compound & space group & system & method & cell volume per atom [Å³/atom] & experiment \\
\hline
Sr2N & R-3m & - & MACE-MPA-0 (machine-learned potential) & 30 & - \\
L12 TaCo3 & Pm-3m & +2% uniaxial strain along [001] & DFT (PBEsol) & 12 & unstrained TaCo3 (Pm-3m): volume 12.36 Å³/atom (diffraction) \\
CuCo2InTe4 & I-42m & - & DFT (r2SCAN) & 28 & - \\
SnGeO$_{3}$ & R$\bar{3}$ & - & HSE06+D3 & 14 & - \\
RbPt$_{4}$Sb$_{2}$ & Cmcm & - & r2SCAN+rVV10 & 23 & - \\
ScAuGe & P63mc & -3% biaxial strain in the (0001) plane & DFT (r2SCAN) & 18 & unstrained ScAuGe (P63mc): volume 18.34 Å³/atom (diffraction) \\
ordered Cd$_{0.5}$Hg$_{0.5}$Se & P3m1 & 3 + 3 superlattice & DFT (LDA) & 28 & - \\
HgI & R3m & - & HSE06+D3 & 36 & HgI (I4/mmm): volume 35.39 Å³/atom (diffraction) \\
CuGe$_{2}$P$_{3}$ & Cc & - & hybrid DFT (HSE06) & 19 & - \\
Zr$_{2}$Ga & I4/mcm & - & DFT (LDA) & 19 & volume 20.39 Å³/atom (diffraction) \\
3R-CuInO$_{2}$ & - & - & vdW-DF-cx & 14 & volume 13.60 Å³/atom (diffraction) \\
ordered In$_{0.5}$Al$_{0.5}$Sb & P3m1 & - & DFT (PBEsol) & 32 & - \\
Ca$_{2}$Ni & P$\bar{3}$m1 & - & DFT (r2SCAN) & 31 & - \\
WMo2 & P-3m1 & - & DFT (PBEsol) & 15 & - \\
zircon ScVO$_{4}$ & - & - & DFT (r2SCAN) & 12 & volume 11.72 Å³/atom (diffraction) \\
rock-salt ScS & Fm$\bar{3}$m & +3% biaxial strain in the (111) plane & PET-MAD-S 1.6 (machine-learned potential) & 18 & unstrained ScS (Fm-3m): volume 17.23 Å³/atom (diffraction) \\
Cs$_{2}$ScBrF$_{4}$ & P4/mmm & - & r2SCAN+rVV10 & 23 & - \\
PbFe$_{2}$O$_{4}$ & I$\bar{4}$ & - & r2SCAN+U & 16 & - \\
NbP$_{2}$O$_{7}$ & P$\bar{1}$ & - & DFT (r2SCAN) & 15 & NbP2O7 (Pa-3): volume 13.20 Å³/atom (diffraction) \\
Rh$_{2}$P & Fm$\bar{3}$m & - & DFT (PBEsol) & 14 & volume 13.90 Å³/atom (diffraction) \\
Li$_{6}$Mn$_{2}$O$_{5}$ & C2 & - & DFT (r2SCAN) & 10 & - \\
Na$_{4}$Pt$_{2}$B & I4/mmm & - & DFT (r2SCAN) & 27 & - \\
TaW$_{7}$ & Im$\bar{3}$m & - & DFT (PBE) & 16 & - \\
RuIrCuAg & P4mm & - & PET-OMat-S (machine-learned potential) & 15 & - \\